DFT results

3R-CaSi2 by DFT (PBEsol) → a-axis length 3.810 Å, c-axis lattice parameter 15.67 Å, ρ_calc 2.435 g/cm^3, average distance from each atom to its closest neighbor 2.622 Å, shortest Ca–neighbor distance in the first coordination shell 3.059 Å, longest Ca bond length in the first coordination shell 3.097 Å [observed: a = 3.825, c = 15.882 Å (3-layer polytype, powder X-ray diffraction); CaSi2 (C12, R-3m): density = 2.5 g/cm³]
rhombohedral YCuO2 (space group R-3m), constrained to the ScCuO2 lattice by DFT (PBEsol) → average distance from each atom to its closest neighbor 1.844 Å, Y-site bond length averaged over the 6 nearest neighbours 2.142 Å